Computed values

Formula  Space group  System  observed  Method  Remark  Result
Mn4TiV3  Pmmm  -  -  DFT-PBEsol  -  electronic density of states near the Fermi level (within about 0.4 eV) 0.585 states/eV per atom; spin polarisation of the electronic states near the Fermi level -9.02 %; highest spin moment of any atom 0.244 Bohr magnetons
Al4CoIrRh2  R-3m  -  -  DFT-PBEsol  -  bulk modulus K 215 GPa
Sr3Ag2Au3  Cmcm  -  -  DFT-r2SCAN  -  worst-axis resistivity scaling figure of merit ρ_0 × λ 52.0 ×10⁻¹⁶ Ω m²
BaCu2Se2  Pnma  -  -  DFT-r2SCAN  -  vibrational free energy at 50 K 20 meV per atom; vibrational free energy at 100 K 14 meV per atom; vibrational free energy at 200 K -13 meV per atom; vibrational free energy at 298 K -51 meV per atom; vibrational free energy at 600 K -213 meV per atom; vibrational free energy at 1000 K -488 meV per atom
anti-K2NiF4-type Bi2Ca4O  -  Bi antisite on the O site  -  r²SCAN+rVV10 with HSE06 band edges  -  (0/1-) thermodynamic transition level above the valence band edge 1.04 eV; (0/1-) thermodynamic transition level below the conduction band edge 0.39 eV
CrLi8  I4/mmm  -  -  DFT-HSE06  -  heat of formation 0.06 eV/atom
AgCuIn2S4  I-42m  Sr on Ag's site  -  DFT-HSE06  -  (1+/0) thermodynamic transition level above the valence band edge 1.07 eV; (1+/0) thermodynamic transition level below the conduction band edge 0.01 eV
Br6KNpRb  P-31c  -  -  r²SCAN+U  -  opposite-spin valence band edge below the VBM 0.22 eV; opposite-spin conduction band edge above the CBM 0.79 eV
Ni5ScZn7  Imm2  -  -  DFT-r2SCAN  -  width of the energy range where the principal components of Re ε differ in sign 0.00 eV; mean imaginary dielectric constant ε₂ due to interband transitions at wavelengths of 800 to 2500 nm 42
monolayer GeSe/Ti3C2Cl2 interface  -  -  -  r²SCAN+rVV10  -  ideal work of separation (unrelaxed) 0.271 J/m2; interfacial spacing 3.40 angstrom; work function Φ of the contact 4.514 eV; vacuum level (VL) shift due to the added sheet 0.078 eV
AlGaLi2Pt2Ti2  P-4m2  -  -  DFT-r2SCAN  -  Ti 3d electron count per atom (filled states) 2.9; band center ε_3d − E_VBM of occupied Ti states -1.60 eV; Pt 5d electron count per atom (filled states) 8.9; band center ε_5d − E_VBM of occupied Pt states -3.95 eV; Ga 4s electron count per atom (filled states) 1.2; band center ε_4s − E_VBM of occupied Ga states -6.73 eV
Hf3Ni2PdAl3  P-62m  -  -  DFT-r2SCAN  -  imaginary part of the interband dielectric function at 0.5 eV 9.7; imaginary part of the interband dielectric function at 0.75 eV 38; imaginary part of the interband dielectric function at 1 eV 30; imaginary part of the interband dielectric function at 1.25 eV 25; imaginary part of the interband dielectric function at 1.5 eV 27; imaginary part of the interband dielectric function at 2 eV 31
YScGa6Al4N12  C2  -  -  DFT-PBEsol  doubtful: it relaxed to a cell whose proportions differ from the given one's by over 8%  volume 11.8 Å³ per atom
SrMgPtGa2  Imm2  -  -  DFT-r2SCAN  -  width of the energy range where the principal components of Re ε differ in sign 0.00 eV; mean imaginary dielectric constant ε₂ due to interband transitions at wavelengths of 800 to 2500 nm 32
HgK2Se4Sn  I-42m  +3% biaxial strain in the (001) plane  -  DFT-HSE06  -  lowest q = 0 optical phonon frequency ν_opt (minus sign if imaginary) 37.01 1/cm
Cr2N5Nb2V  P1  -  -  PBEsol+DMFT  -  largest persistent d-electron local moment in the paramagnet 2.237 Bohr magnetons; maximum instantaneous local moment of a d shell 2.656 Bohr magnetons
B-type Lu2O3  -  at 300 K  Lu2O3 (bixbyite, Ia-3): thermal conductivity = 12.5 W/(m K) (298 K), thermal conductivity = 12.5 W/(m K) (303 K, undoped)  DFT-r2SCAN  -  lattice thermal conductivity along the a axis 4.4 W/mK; LTC along the b-axis 6.1 W/mK; lattice thermal conductivity κ_l in the c direction 4.3 W/mK
cubic BaO3Zr  Pm-3m  -  Debye temperature = 544 K (from elastic constants, ultrasonic pulse echo)  SevenNet-l3i5 (machine-learned potential)  -  longitudinal sound velocity v_l (polycrystalline) 6.690 km s⁻¹; S-wave velocity of the polycrystalline material 3.853 km s⁻¹; Debye temperature Θ_D from the average sound velocity 511.8 K
Mg6PdSb2  P-62m  -  -  DFT-r2SCAN  -  ħω_p (intraband, unscreened) 4.00 eV; lowest plasmon energy ħω_pl 13.42 eV; solar absorptance α_s (opaque) 47 %; daylight transmission at 10 nm thickness 25 %; width of the energy range where the principal components of Re ε differ in sign 0.00 eV; mean imaginary dielectric constant ε₂ due to interband transitions at wavelengths of 800 to 2500 nm 20
chalcopyrite P2SiZn  -  -  band gap = 2.1 eV (chalcopyrite)  DFT-HSE06  -  computed electronic band gap 2.00 eV
FrMgNdPo3  Cmcm  -  -  r²SCAN+rVV10  -  shear modulus 12.1 GPa; Young's modulus of elasticity 30 GPa
Ca5HSn3  I4/mcm  -  -  DFT-r2SCAN  -  plasma energy ħω_p 1.59 eV; v_F,rms 2.00 ×10⁵ m/s; ρλ 43.4 ×10⁻¹⁶ Ω m²; minimum plasma frequency 1.29 eV; largest principal plasma frequency 2.06 eV; ρ × λ (best axis) 27.7 ×10⁻¹⁶ Ω m²
AlHf2N5TiW  Imm2  +1% uniaxial strain along [010]  -  PET-OMat-S (machine-learned potential)  -  volume 10.4 Å³ per atom
AsBaNi  P213  -  -  DFT-r2SCAN  -  CIELAB lightness L* 69; a* value 4; CIELAB yellow-blue coordinate b* 3; C* 5